Computed values

compound  symmetry  system  theory  remark  result  lab value
cuprite (Cu₂O)  -  under 20 GPa  DFT (PBEsol)  doubtful  mean electronic dielectric constant ε_∞ 13.63; directionally averaged long-wavelength refractive index 3.692  Cu2O (Pn-3m) at ambient pressure: electronic permittivity = 6.46; Cu2O (cuprite, Pn-3m) at ambient pressure: refractive index = 2.84 (single crystal, at 589 nm)
AlGaN2  P3m1  2 + 2 superlattice  DFT (PBEsol)  -  mean electronic dielectric constant ε_∞ 5.135; directionally averaged long-wavelength refractive index 2.266; double refraction (n_e − n_o) 0.038  Al0.5Ga0.5N (alloy, P63mc): electronic permittivity = 4.4 (film, in the basal plane, infrared ellipsometry)
Eu₃In₂C₂  I4/mmm  -  DFT (r2SCAN)  -  largest atomic magnetic moment 6.73 μB; μ_0M 1.46 T; modulus of the electron spin polarization P(E_F) 49 %; min(E_non-FM) − E_FM 7 meV per magnetic atom  -
Li₃Pt₃H₄  Pmmm  -  DFT (r2SCAN)  -  ΔE_f -0.5 eV/atom  -
Pt2Si  I4/mmm  -0.5% biaxial strain in the (001) plane  DFT (PBEsol)  -  ρ(300 K) 4 μΩ-cm  Pt2Si (I4/mmm): resistivity = 35.2 μΩ cm (film, 295 K, four-point probe)
SrAc₂Te₂Se  Immm  -  r2SCAN+rVV10  -  atomic volume 35 Å³ per atom  -
LiGeAsTe3  P3m1  -  r2SCAN+rVV10  without LO-TO splitting  highest Γ-point phonon frequency 242 cm-1  -
Na₂CrTe₂  C2/m  -  r2SCAN+rVV10  -  net magnetization 0.0 μ_B/atom  -
Sr₂ScRuO₆  P2₁/c  -  DFT (r2SCAN)  -  mass density 5.47 g/cc; signed distance to the hull of all other phases (positive above) -70 meV atom⁻¹; crystal binding energy relative to isolated atoms 5.86 eV/atom  -
CdMgS2  P3m1  -  PET-OMAD-S (machine-learned potential)  -  elastic stiffness c44 14.85 GPa; ν_VRH 0.370; polycrystalline P-wave velocity 4.734 km s⁻¹; transverse sound velocity v_t of the polycrystalline aggregate 2.148 km s⁻¹; Debye temperature from elastic constants 251.2 K  -
Al₂WO₆  P3̄1m  -  hybrid DFT (HSE06)  -  calculated minimum direct band gap 4.29 eV  -
LaGe₂  P6/mmm  -  MS2  -  density of electronic states g(E) within roughly 0.2 eV on either side of the Fermi level 0.660 states/eV per atom; average band velocity magnitude at E_F 5.653 10⁵ m/s  -